Compound & Symmetry & System & Theory & Remark & Result \\
\hline
LaPrFe₂Ge₆ (lanthanum praseodymium iron germanide) & No. 31 & superlattice, 2/2 stacking & PET-OMat-S (machine-learned potential) & - & shear modulus (Hill average) 49.35 GPa; Young's modulus (Hill average) 125.7 GPa; Poisson's ratio (Hill average) 0.274; longitudinal speed of sound in a polycrystal 4.682 km/s; transverse speed of sound in a polycrystal 2.613 km/s; elastic Debye temperature 324.6 K \\
Y₂CrMnO₆ (yttrium chromium manganese oxide) & No. 14 & - & r²SCAN+rVV10 & not the ground state & largest spin moment on one atom 3.405 μB \\
ThOs₂Ge₂ (thorium osmium germanide) & No. 139 & - & DFT-r2SCAN & - & reflectance (450 nm) 43 %; reflectance (550 nm) 41 %; reflectance (633 nm) 37 %; reflectance (650 nm) 37 % \\
Cs₄NaCe₃Te₈ (cesium sodium cerium telluride) & No. 166 & - & DFT-HSE06 & - & calculated band gap 0.0 eV \\
Pd₈GaTe₂ (palladium gallium telluride) & No. 12 & - & DFT-r2SCAN & - & colour CIELAB (L*) 78; colour CIELAB (a*) -1; colour CIELAB (b*) 5; colour CIELAB (C*) 5 \\
Na₂Mo₃Te₃O₁₆ & No. 5 & - & DFT-r2SCAN & - & electronic permittivity 4.19; refractive index 2.05; birefringence 0.109; reflectance below the gap 0.118; electronic polarisability 41.5 Å³ per formula unit; highest polar longitudinal frequency 956 cm-1 \\
WMo2VSe8 & P3m1 & - & rVV10 & - & lattice constant a 3.360 Å; lattice constant c 26.11 Å; density 6.886 g/cm³; mean distance to the nearest neighbour 2.559 Å \\
CaGa₂As₂ (calcium gallium arsenide) & No. 194 & electrons in the conduction band & r²SCAN+SOC & The undoped crystal's own electrons and holes change the coefficient by 10 μV/K or more up to 10¹⁹ per cm³ at 600 K and up to 10¹⁹ at 900 K, and the second set's often at heavier doping and lower temperature too. Those values hang on the gap, and on giving electrons and holes the same relaxation time. r2SCAN usually makes a gap too narrow. HSE06 gives these bands a gap of 0.47 eV & highest power factor over relaxation time (300 K) 19 ×10¹⁰ W/(m K² s); highest power factor over relaxation time (600 K) 53 ×10¹⁰ W/(m K² s); highest power factor over relaxation time (900 K) 93 ×10¹⁰ W/(m K² s) \\
marcasite-type RuTe₂ & - & substitutional arsenic impurity at the tellurium site, in the growth environment that most promotes this defect & r²SCAN with HSE06 band edges & further charges may be stable & formation energy with Fermi level at valence band top (charge -1) 1.03 eV \\
Cs₂BaCaH₆ (cesium barium calcium hydride) & No. 225 & - & PBEsol ΔSCF, scaled to measurement & - & estimated energy of Ce³⁺'s lowest 4f-5d absorption 2.18 eV \\
Na2IrB & Immm & - & DFT-HSE06 & - & calculated band gap 0.0 eV \\
YIr2GaSi & P4/nmm & - & DFT-r2SCAN & metallic, and in good metals electrons carry most of the heat & bulk over shear modulus 3.29; longitudinal sound speed 4.75 km/s; transverse sound speed 2.21 km/s; mean sound speed 2.49 km/s; Debye temperature 288 K; minimum lattice thermal conductivity 0.77 W/(m K) \\
BeMg3Te4 & Cm & -1.5% uniaxial strain along [010] & DFT-PBEsol & - & energy relative to the unstrained cell 0.949 meV/atom; uniaxial stress, positive in tension -0.679 GPa \\
NaFeVS₃ (sodium iron vanadium sulfide) & No. 11 & - & DFT-r2SCAN & - & hole mass (along b) 1.1 m_e; hole mass (along a) 2.4 m_e \\
Zn₃TeSe₂ & No. 9 & substitutional lithium impurity at the zinc site, Wyckoff 4a (0.02, 0.24, 0.5), at the chemical potential limit that most favors the defect & r²SCAN+rVV10 with HSE06 band edges & - & formation energy with Fermi level at valence band top (charge 0) 1.11 eV; formation energy with Fermi level at valence band top (charge -1) 1.17 eV \\
Lu₄CNO₂ & No. 139 & - & DFT-r2SCAN & - & formation energy -2.3 eV/atom \\
K₂Na₂IrO₄ (potassium sodium iridium oxide) & No. 14 & - & DFT-r2SCAN & - & energy above hull 0.0 meV/atom; cohesive energy 3.92 eV/atom; density 4.43 g/cm³; formation energy with spin-orbit coupling -1.437 eV/atom \\
BaCuN & C2/c & - & HSE06+SOC & - & undoped Seebeck coefficient (best conducting, 300 K) -478 μV/K; undoped Seebeck coefficient (best conducting, 600 K) -328 μV/K; undoped Seebeck coefficient (best conducting, 900 K) -263 μV/K; undoped Seebeck coefficient (second, 300 K) -634 μV/K; undoped Seebeck coefficient (second, 600 K) -368 μV/K; undoped Seebeck coefficient (second, 900 K) -276 μV/K \\
K₂CaTa₂O₇ (potassium calcium tantalum oxide) & No. 139 & - & r²SCAN+D3(BJ) & - & lowest optical phonon at the zone centre (negative if imaginary) -76.97 cm⁻¹; mean electronic relative permittivity 3.843; long-wavelength refractive index (mean over directions) 1.960; birefringence (extraordinary less ordinary index) -0.099 \\
NbNiB (niobium nickel boride) & No. 63 & - & DFT-r2SCAN & - & phonon energy below which half of the resistivity at 77 K lies 17 meV \\
MgBeO2 & Pna21 & - & DFT-r2SCAN & - & rms displacement at 298 K (Mg, a) 0.071 Å; rms displacement at 298 K (Mg, b) 0.071 Å; rms displacement at 298 K (Mg, c) 0.083 Å; rms displacement at 298 K (Be, a) 0.075 Å; rms displacement at 298 K (Be, b) 0.070 Å; rms displacement at 298 K (Be, c) 0.070 Å \\
KPu₂F₈ (potassium plutonium fluoride) & No. 12 & - & DFT-r2SCAN & - & elastic constant (C46) -1.9 GPa \\
Sr₃CuIrO₆ (strontium copper iridium oxide) & No. 15 & T/K = 300 & DFT-r2SCAN & - & frequency below which heat is carried in 100 nm grains (50%) 70 cm-1; frequency below which heat is carried in 100 nm grains (90%) 176 cm-1 \\
beta-Ga₂O₃ & No. 12 & substitutional tin impurity at the gallium site adjacent to a vacancy on the gallium sublattice & DFT-r2SCAN & Sn_Ga–v_Ga can rearrange into a lower defect & metastable transition level above valence band (+1/0) 0.06 eV; metastable transition level above valence band (0/-1) 1.05 eV; metastable transition level above valence band (-1/-2) 0.80 eV \\
Na2NiTi6N9 & C2/m & double counting: fixed, bands: r2scan, kelvin: 600 & r²SCAN+DMFT at 600 K with a fixed double counting, paramagnetic & - & paramagnet's gap by DMFT 0.0 eV; paramagnet's largest lasting local moment along one axis by DMFT 0.55 μB; largest instantaneous local moment along one axis by DMFT 1.33 μB \\
La₂O₂(CN₂) & No. 164 & T/K = 300 & DFT-r2SCAN & - & cubic forces at classical thermal displacements percent of harmonic 16; four phonon percent of heat carrying phonons scattering 23; tunnelling percent of conductivity 5 \\
RbNd2CuS4 & Cmcm & - & DFT-r2SCAN & - & shear modulus 30.1 GPa; Young's modulus 75.8 GPa; Poisson ratio 0.26; density 4.64 g/cm³; hydrostatic bulk modulus 52.8 GPa; universal anisotropy index 0.30 \\
intermetallic Ta₄Nb₃W & No. 53 & - & DFT-r2SCAN & - & electrons per atom (filled shells, Ta 5d) 4.0; band centre from the Fermi level (filled shells, Ta 5d) -1.76 eV; electrons per atom (filled shells, Nb 4d) 4.3; band centre from the Fermi level (filled shells, Nb 4d) -1.76 eV; electrons per atom (filled shells, W 5d) 4.9; band centre from the Fermi level (filled shells, W 5d) -1.93 eV \\
AgZn₂InS₄ (silver zinc indium sulfide) & No. 121 & substitutional strontium impurity at the silver site, in the growth environment that most promotes this defect & r²SCAN with HSE06 band edges & - & formation energy with Fermi level at valence band top (charge +1) 0.41 eV; formation energy with Fermi level at valence band top (charge 0) 2.55 eV \\
MgPtAu₂O₄ (magnesium platinum gold oxide) & No. 12 & - & DFT-HSE06 & - & calculated least direct gap 1.84 eV; calculated band gap with spin-orbit coupling 1.39 eV; density 11.02 g/cm³; energy above competing phases -14 meV/atom \\
Rb₂CaPu₃O₁₂ (rubidium calcium plutonium oxide) & No. 2 & - & r²SCAN+U & - & net spin moment (with spin-orbit coupling) 1.83 μB per formula unit \\
pilsenite (Bi₄Te₃) & No. 166 & T/K = 300 & r²SCAN+rVV10 & - & cubic forces at classical thermal displacements percent of harmonic 21; tunnelling percent of conductivity 7 \\